LaCrO3 (rhombohedral (hexagonal axes), R-3c, hexagonal axes, 30 atoms per cell, 550 K, approximate temperature, at transition from orthorhombic, X-ray diffraction) by measurement -> unit cell volume 350.7 Å³
MgAl2O4 (spinel, Fd-3m, 56 atoms per cell) by measurement -> unit cell volume 531.4 Å³
Ba2SrV2O8 (alloy, R-3m, hexagonal axes, 39 atoms per cell, powder X-ray diffraction) by measurement -> unit cell volume 595.7 Å³
Cs3Sb (cubic, Fm-3m, 16 atoms per cell) by measurement -> unit cell volume 763.6 Å³
NaBr (Fm-3m, 8 atoms per cell, 299 K, X-ray diffraction) by measurement -> unit cell volume 213.1 Å³
Nd3Ru4Ge13 (Pr3Rh4Sn13 type, Pm-3n, 40 atoms per cell) by measurement -> unit cell volume 742.7 Å³
KF (Fm-3m, Z = 4, diffraction) by measurement -> unit cell volume 152.6 Å³
ZrSi2Ni2 (I4/mmm, 10 atoms per cell, diffraction) by measurement -> unit cell volume 136.1 Å³
K3Th2Cu3S7 (Pbcn, Z = 4, 273 K, diffraction) by measurement -> unit cell volume 1399 Å³
Tl4CdI6 (P4/mnc, 22 atoms per cell, 293 K, diffraction) by measurement -> unit cell volume 818.1 Å³
Sn4Au (Aea2, Z = 4, diffraction) by measurement -> unit cell volume 496.8 Å³
Yb2Si2O7 (C2/m, 22 atoms per cell, diffraction) by measurement -> unit cell volume 277.6 Å³
K3NpO2F5 (tetragonal, I41/a, 88 atoms per cell, X-ray diffraction) by measurement -> unit cell volume 1507 Å³
CaSnO3 (Pm-3m, 5 atoms per cell, diffraction) by measurement -> unit cell volume 61.4 Å³
Fe2CdO4 (cF56, Fd-3m, Z = 8) by measurement -> unit cell volume 656.2 Å³
H4PbC6BrNO2 (C2/c, Z = 8, 296 K, diffraction) by measurement -> unit cell volume 1579 Å³
ZrS2 (CdI2 type, P-3m1, 3 atoms per cell) by measurement -> unit cell volume 67.61 Å³
Co2HfSn (Fm-3m, 16 atoms per cell, 298 K) by measurement -> unit cell volume 240.4 Å³
CeP2H2O6 (P-3m1, Z = 1, 293 K, diffraction) by measurement -> unit cell volume 157.1 Å³
RbNdSe2 (R-3m, hexagonal axes, 12 atoms per cell, 153 K, X-ray diffraction) by measurement -> unit cell volume 383.1 Å³
Hf2Ge (I4/mcm, Z = 4, polycrystal, X-ray powder diffraction) by measurement -> unit cell volume 230.2 Å³
V3S4 (C2/m, 14 atoms per cell, diffraction) by measurement -> unit cell volume 218.7 Å³
H8SN2O4 (Pnma, 60 atoms per cell, 298 K, diffraction) by measurement -> unit cell volume 496 Å³
ErNi2B2C (I4/mmm, Z = 2, diffraction) by measurement -> unit cell volume 130.3 Å³